Computed values

Calculations on Sr2Zn4Ga3Sn (P-4m2) ((110) biaxial strain, ε = +2.4%) with r2SCAN yield a volume per atom of 21.8 Å^3/atom.

In experiments on Nb2O5 (C2/c), the volume is 11.91 Å³/atom (diffraction). Calculations on niobium(V) oxide (Nb2O5) (P2_1/m) with r2SCAN+rVV10 yield a volume per atom of 12.3 Å^3/atom.